Calculated properties

| Crystal | Space group | Case | Functional | Remark | Result | experiment |
|---|---|---|---|---|---|---|
| Ba3Ni2Ga9 | Immm | - | r2SCAN | - | Fermi-level density of states 0.39 per eV per atom | - |
| LaY2ScSe6 | R3 | - | r2SCAN+rVV10 | - | average second-order on-site IFC of La atoms 111 N/m; average second-order on-site IFC of Y atoms 119 N/m; average second-order on-site IFC of Sc atoms 100 N/m; average second-order on-site IFC of Se atoms 92 N/m | - |
| SnTa3Te6 | P63/mcm | - | r2SCAN+rVV10 | - | Sn 5s partial density of states at the Fermi level per eV per Sn atom 0.015; Sn 5p partial density of states at the Fermi level per eV per Sn atom 0.14; Ta 5d partial density of states at the Fermi level per eV per Ta atom 0.96; Te 5s partial density of states at the Fermi level per eV per Te atom 0.009; Te 5p partial density of states at the Fermi level per eV per Te atom 0.090 | - |
| C17H14N4OS | P-1 | - | r2SCAN+rVV10 | - | energy above hull (E_hull) 239 meV atom⁻¹; cohesive energy per atom 5.13 eV per atom; crystallographic density Dx 1.52 g/cc | - |
| TlAgS | Pnma | - | r2SCAN | - | crystallographic density Dx 7.84 g/cc; energy relative to the most stable decomposition products 13 meV atom⁻¹; cohesive energy per atom 2.92 eV per atom | - |
| ZnInAsSe | R3m | (01-18) surface | r2SCAN+rVV10 | - | E_surf 0.60 J/m^2 | - |
| β-tin monosulfide | Cmcm | +3% (001) biaxial strain, out-of-plane dimension fixed | PBEsol | - | ΔE vs. the undeformed cell 10.62 meV atom⁻¹; average of the two in-plane principal stresses (tension taken as positive) 2.292 GPa | - |
| SrSnS2 | P2_1/c | T = 300 K | r2SCAN+rVV10 | - | lattice thermal conductivity κL in the a direction 2.7 W/m·K; b-axis lattice thermal conductivity 1.6 W/m·K; lattice thermal conductivity along [001] 2.8 W/m·K | - |
| HfS2I2 | C2/m | - | r2SCAN+rVV10 | - | Vzz at the Hf nucleus -2.76 ×10²¹ V/m²; EFG asymmetry parameter η at the Hf site 0.02; magnitude of the Hf quadrupole coupling constant 225 MHz; maximum hafnium nuclear quadrupole resonance (NQR) frequency 48.2 MHz; Vzz at the I nucleus -27.0 ×10²¹ V/m²; EFG asymmetry parameter η at the I site 0.77 | - |
| La4ZrSn3 | I4/mcm | - | r2SCAN | - | formation energy -0.81 eV per atom | - |
| Ba4ZrN4 | P-1 | - | diffusion Monte Carlo on cohesion (with LDA's fixed nodes, against r2SCAN) | - | ΔE_coh (DMC − DFT) -0.08 eV per atom | - |
| Ti5NbN6 | C2/m | - | r2SCAN | - | shear elastic modulus 191 GPa; modulus of elasticity 474 GPa; ν 0.24; crystallographic density Dx 5.94 g/cc; bulk modulus B 301 GPa; universal anisotropic index 0.22 | - |
| CoPt3O6 | Cmmm | - | r2SCAN | - | crystallographic density Dx 11.03 g/cc; energy relative to the most stable decomposition products 43 meV atom⁻¹; cohesive energy per atom 4.64 eV per atom | - |
| Ta4RhCu | Cmmm | - | r2SCAN | - | cell volume per atom 16.5 Å³/atom | - |
| HfNb2P | Cmcm | (001) biaxial strain, ε = +3% | PET-OMat-S (machine-learned potential) | - | cell volume per atom 18.2 Å³/atom | - |
| BaAl(BO3)F2 | P-62c | holes | HSE06 with spin–orbit coupling | The holes are so heavy that they may hop rather than move in bands, which the calculation assumes | thermopower S with 1e+18 carriers/cm³ at 600 K 850 μV/K; thermopower S with 1e+19 carriers/cm³ at 600 K 652 μV/K; thermopower S with 1e+20 carriers/cm³ at 600 K 453 μV/K; thermopower S with 1e+21 carriers/cm³ at 600 K 254 μV/K | - |
| BaSrCu2Se2F2 | P4mm | - | r2SCAN | - | magnitude of the Sr quadrupole coupling constant 14.7 MHz; maximum strontium nuclear quadrupole resonance (NQR) frequency 2.46 MHz; Vzz at the Cu nucleus -0.73 ×10²¹ V/m²; EFG asymmetry parameter η at the Cu site 0.27; magnitude of the Cu quadrupole coupling constant 3.88 MHz; maximum copper nuclear quadrupole resonance (NQR) frequency 1.96 MHz | - |
| Cs2NaPuCl6 | I4/m | - | r2SCAN+rVV10 | - | energy above hull (E_hull) 0.0 meV atom⁻¹; cohesive energy per atom 3.85 eV per atom; crystallographic density Dx 3.96 g/cc | - |
| CsCuPuSe3 | Cmcm | - | r2SCAN+rVV10 | - | energy separation to the next valence band of the same spin 0.15 eV | - |
| cubic Rb2PtCl6(111) grown on InSe(0001) (P6_3/mmc) | - | - | r2SCAN+rVV10 with HSE06 band edges | - | valence band discontinuity ΔEv (positive if higher in Rb2PtCl6) -1.90 eV; conduction band discontinuity ΔEc (positive if higher in Rb2PtCl6) -0.00854 eV | - |
| GeSi3O8 | P-4 | - | HSE06+BSE | - | electron–hole binding energy of the lowest direct excitonic state 1.777 eV; energy of the lowest optically active exciton 5.355 eV; refractive index n at 589 nm with electron-hole interaction 1.572 | - |
| Ba2Y2CuPtO8 | Pnma | - | r2SCAN+U | - | cell volume per atom 13.9 Å³/atom | volume 13.83 Å³/atom (diffraction) |
| MgMnTeO6 | P312 | at 8 GPa | r2SCAN | not the ground state | effective mass of electrons 1.06 m₀ | - |
| ScTiSi | P-62m | - | r2SCAN | - | average QTAIM atomic volume of Sc 11.9 Å^3; average QTAIM atomic volume of Ti 13.8 Å^3; average QTAIM atomic volume of Si 28.2 Å^3 | - |
| Ta2Nb2SiC2 | R3m | +1.2% biaxial strain in the (0001) plane | PBEsol | - | average DOS within approximately ±0.2 eV of the Fermi level 0.567 states/eV per atom; average of the two in-plane principal stresses (tension taken as positive) 3.494 GPa | - |
| KYO2 | R-3m | - | GW (G0W0@r2SCAN) | - | computed Eg^dir 6.51 eV; Z_VBM 0.77; quasiparticle renormalization factor Z at the CBM 0.85; computed Eg (with SOC) 6.49 eV; computed Eg^dir (with SOC) 6.49 eV | - |
| Ca8In | I4/mmm | - | r2SCAN | - | B0 21 GPa | - |
| tin carbide | Imm2 | - | vdW-DF2 | doubtful: it includes the strain energy of another functional's geometry | formation energy 1.57 eV per atom | - |
| BaLaH3O | P2_1/m | - | r2SCAN+rVV10 | - | formation energy -1.52 eV per atom | - |
| Li4ZnGa2SnO8 | P4_32_12 | - | r2SCAN+rVV10 | - | B0 136 GPa | - |
| Ba3LuB9O18 | P63/m | - | r2SCAN | - | average QTAIM atomic volume of Ba 24.7 Å^3; average QTAIM atomic volume of Lu 11.9 Å^3; average QTAIM atomic volume of B 1.5 Å^3; average QTAIM atomic volume of O 15.3 Å^3 | - |
| InBS2 | I4/mcm | - | r2SCAN | - | computed Kane energy at the minimum direct band gap 0.00 eV | - |